DFT results

CaPdSi (No. 14) / HSE06 / formation energy: -0.86 eV atom⁻¹
CuTi$_{2}$Te$_{4}$ (No. 227) / r2SCAN / magnetic transition temperature (MFA): 205 K / T$_{CW}$: 205 K / spin-wave bandwidth: 264 meV
La$_{2}$Zn$_{2}$GeIn (No. 38) / HSE12s / calculated electronic band gap: 0.00 eV
Ce4MgTi3O12 (P-1) / HSE06 / calculated minimum direct band gap: 1.54 eV
CaMg$_{3}$Si$_{4}$O$_{12}$ (No. 5) / r2SCAN / m$_{e}$* (DOS): 0.47 m0 / effective density of states at the conduction band edge at 300 K: 8e+18 cm⁻³ / energy separation to the next conduction band: 2.34 eV / hole mass: 4.8 m0 / density of states effective mass of holes: 9.9 m0 / effective density of states in the valence band at 300 K: 7.8e+20 cm⁻³
amorphous SiO2, interstitial Au / HSE06 (remark: this method missed its lab check; a learned potential made the glass; HSE06 spreads holes too much in silica; often inside a band) / σ of the vertical level E − E$_{V}$ over sites, q = +1 → +2: 0.07 eV
AgHg$_{2}$InS$_{4}$ (110) (No. 121), outermost layer half a layer of Hg$_{2}$S$_{2}$, subsurface AgInS$_{2}$, from the bulk band edges / r2SCAN+rVV10 / surface IP: 5.97 eV
LuFe$_{2}$O$_{4}$ (No. 166) / HSEsol / calculated electronic band gap: 1.43 eV; vs experiment: band gap = 0.5 eV (optical spectroscopy)